Computed values

ordered Mg0.5Zn0.5In (space group P4/mmm) by DFT (r2SCAN) => optical dielectric constant (real part, 633 nm) -41, absorptive part ε2 of the complex permittivity for 633 nm light 17
Pt3Ge2 (space group Cmcm), Ge/Pt site exchange, charge: 0 by DFT (r2SCAN) => formation energy of a close antisite pair 1.38 eV
MnRhTaO6 (space group P42nm) by r²SCAN+U => band-gap shift per unit pressure 21.2 meV/GPa, calculated band gap volume deformation potential -5.22 eV, calculated change in the smallest direct energy gap per unit volumetric strain -5.43 eV, normalized volume derivative of the magnetic moment, (V/M)(dM/dV) 0.80, K 246 GPa
CsHfON (space group Pca21) by DFT (r2SCAN) => electron effective mass m* 1.20 m_0
selenium (space group P212121) by hybrid DFT (HSE06) => calculated smallest valence-to-conduction band separation at the same k-point 2.34 eV, bandgap calculated with spin–orbit coupling (SOC) 2.22 eV; vs lab value: Se (P3221): smallest direct gap 1.95 eV (at an unstated temperature); Se (hexagonal (grey, metallic), P3121): band gap 1.79 eV (300 K)
Ba2Rh3IrSn4 (space group P-4m2) by DFT (r2SCAN) => number of 5s electrons per tin atom in filled states 1.5, Sn 5s-band center vs. EF (occupied states) -7.68 eV, number of 5p electrons per tin atom in filled states 2.8, Sn 5p-band center vs. EF (occupied states) -3.03 eV
Co12Rh3Pt (space group R3m) by DFT (r2SCAN) => mass per unit volume 10.61 g cm⁻³, formation energy ΔEcp relative to the most competing phases 21 meV atom⁻¹, cohesive energy per atom 4.94 eV per atom, density of states at the Fermi level 0.78 per eV per atom
HfFe (space group Pm-3m) by DFT (r2SCAN) => CIE L* 74, a* (CIELAB colour) 4, b* coordinate in CIELAB colour space -3, C*ab 5
In4P3Sb (space group Amm2), -0.75% biaxial strain in the (100) plane by GFN1-xTB (tight binding) => minimum optical phonon frequency ω_min at the Γ point (imaginary modes negative) -33.09 cm^-1
NaPrO2 (space group I41/amd), Eu substituting for Pr (Eu_Pr) by r²SCAN with HSE06 band edges => emission linewidth at 300 K for hole capture by the -1 charge state 0.62 eV
YPd3 (space group I4/mmm) by DFT (r2SCAN) => Drude plasma energy ħΩ_p 3.62 eV, r.m.s. Fermi speed 4.39 ×10⁵ m/s, figure of merit ρ0λ 19.6 ×10⁻¹⁶ Ω m², ωp,min 3.58 eV, largest principal value of ωp 3.69 eV, ρ × λ (best axis) 18.8 ×10⁻¹⁶ Ω m²
Cu2SiTe3 (101) (space group Cc) by r²SCAN+rVV10 (remark: may be polar) => E_surf 0.52 J/m^2